DFT results

## CaY2O4 (space group Fd-3m)
hybrid DFT (HSE06) results
computed least direct gap: 5.92 eV
computed band gap with spin-orbit coupling: 5.80 eV

## AlAgBr3Cl (space group P1, triclinic)
hybrid DFT (HSE06) results
computed least direct gap: 4.70 eV
computed band gap with spin-orbit coupling: 4.57 eV

## SnSc3Ag3Se8 (space group R-3m, rhombohedral)
hybrid DFT (HSE06) results
computed least direct gap: 0.60 eV
computed band gap with spin-orbit coupling: 0.28 eV
computed least direct gap with spin-orbit coupling: 0.48 eV

## Bi4Au3La3 (space group I-43d, cubic)
hybrid DFT (HSE06) results
computed least direct gap: 0.80 eV
computed band gap with spin-orbit coupling: 0.52 eV
computed least direct gap with spin-orbit coupling: 0.60 eV

## LaKO2 (space group R-3m, rhombohedral)
HSEsol results
computed least direct gap: 5.14 eV
computed band gap with spin-orbit coupling: 5.04 eV
density: 4.83 g/cm³
energy above competing phases: -107 meV/atom
lab value: density 4.72 g/cm³ (α-NaFeO2 type, X-ray density)

## ZnCeSr2S5 (space group Cmc2_1, orthorhombic)
hybrid DFT (HSE06) results
computed least direct gap: 2.05 eV
computed band gap with spin-orbit coupling: 1.72 eV
computed least direct gap with spin-orbit coupling: 1.95 eV

## LiVO2F2 (space group P21/c)
hybrid DFT (HSE06) results
computed least direct gap: 3.82 eV
computed band gap with spin-orbit coupling: 3.73 eV

## CsSb2Br7 (space group P-1, triclinic)
hybrid DFT (HSE06) results
computed least direct gap: 3.47 eV
computed band gap with spin-orbit coupling: 3.32 eV
computed least direct gap with spin-orbit coupling: 3.33 eV

## AgAsSe2 (space group P3m1)
hybrid DFT (HSE06) results
computed least direct gap: 0.63 eV
computed band gap with spin-orbit coupling: 0.36 eV
computed least direct gap with spin-orbit coupling: 0.36 eV
lab value: AgAsSe2 (rocksalt (B1), Fm-3m): band gap 0.9 eV

## Sr3Co2IrO9 (space group C2)
hybrid DFT (HSE06) results
computed least direct gap: 1.63 eV

## ZrZnBi2O6 (space group R3, rhombohedral)
hybrid DFT (HSE06) results
computed least direct gap: 4.39 eV
computed band gap with spin-orbit coupling: 3.81 eV
computed least direct gap with spin-orbit coupling: 3.94 eV

## alpha-P4S4 (space group C2/c)
hybrid DFT (HSE06) results
computed least direct gap: 2.94 eV

## C17H18O (space group P-1, triclinic)
hybrid DFT (HSE06) results
computed least direct gap: 4.61 eV
computed band gap with spin-orbit coupling: 4.56 eV

## Co3CrP4O16 (space group Pm, monoclinic)
hybrid DFT (HSE06) results
computed least direct gap: 2.43 eV

## α-quartz SiO2
hybrid DFT (HSE06) results
computed least direct gap: 8.08 eV
lab value: SiO2 (P42/mnm): optical gap 8.75 eV (single crystal, 290 K, optical absorption threshold)

## cubic K2CsSb
hybrid DFT (HSE06) results
computed least direct gap: 1.77 eV
computed band gap with spin-orbit coupling: 1.60 eV
computed least direct gap with spin-orbit coupling: 1.60 eV
lab value: band gap 1.0 eV (cubic, p-type photocathode), band gap 1.0 eV

## CaSr2P4 (space group Fdd2, orthorhombic)
GW (G₀W₀@r²SCAN) results
computed least direct gap: 1.88 eV
quasiparticle weight at valence top: 0.75
quasiparticle weight at conduction bottom: 0.77
computed band gap with spin-orbit coupling: 1.72 eV
computed least direct gap with spin-orbit coupling: 1.88 eV

## LiCuAl2Te4 (space group I-42m)
hybrid DFT (HSE06) results
computed least direct gap: 1.92 eV

## C10H10N5O6V (space group P-1, triclinic)
hybrid DFT (HSE06) results
computed least direct gap: 4.05 eV
computed band gap with spin-orbit coupling: 3.99 eV

## WRb2ClF6 (space group P1, triclinic)
hybrid DFT (HSE06) results
computed least direct gap: 2.18 eV

## AgTcF6 (space group R-3)
hybrid DFT (HSE06) results
computed least direct gap: 0.91 eV

## AlGaAg2Se4 (space group I-4, tetragonal)
hybrid DFT (HSE06) results
computed least direct gap: 1.84 eV
density: 5.23 g/cm³
energy above competing phases: 1 meV/atom

## Na2CaGe (space group Pmmn)
DFT (r2SCAN) results
computed least direct gap: 0.27 eV

## ScCe2Na3Se6 (space group C2/m, monoclinic)
hybrid DFT (HSE06) results
computed least direct gap: 2.94 eV

## Tm2K3SbTe6 (space group C2/m, monoclinic)
hybrid DFT (HSE06) results
remark: 4f levels left out
computed least direct gap: 2.62 eV
computed band gap with spin-orbit coupling: 2.34 eV
computed least direct gap with spin-orbit coupling: 2.39 eV

## FeSn3P6O24 (space group R3, rhombohedral)
hybrid DFT (HSE06) results
computed least direct gap: 1.10 eV
computed band gap with spin-orbit coupling: 1.02 eV

## GaHg2CuSe4 (space group I-42m, tetragonal)
hybrid DFT (HSE06) results
computed least direct gap: 0.48 eV
computed band gap with spin-orbit coupling: 0.38 eV
computed least direct gap with spin-orbit coupling: 0.38 eV

## Mo5O14 (space group P-1, triclinic)
hybrid DFT (HSE06) results
computed least direct gap: 0.49 eV

## BaCsP (space group F-43m, cubic)
DFT (r2SCAN) results
computed least direct gap: 1.22 eV

## YN (space group P6_3/mmc, hexagonal)
hybrid DFT (HSE06) results
computed least direct gap: 1.96 eV
lab value: YN (Fm-3m): smallest direct gap 1.45 eV (powder, optical absorption edge)

## RbEr2Cu3S5 (space group Cmcm)
hybrid DFT (HSE06) results
remark: 4f levels left out
computed least direct gap: 2.54 eV

## Ti2Nd2O7 (space group P2_1, monoclinic)
DFT (r2SCAN) results
remark: 4f levels left out
computed least direct gap: 3.38 eV